RbSbS2 (R-3m, #166) / r2SCAN meta-GGA / crystal density 4.08 g/cc / decomposition energy (negative if stable) 104 meV atom⁻¹ / cohesion energy 3.06 eV per atom
Lu (P63/mmc, #194) / GGA-PBE / V/N 29.2 Å^3/atom [experiment: volume 29.50 Å³/atom (diffraction)]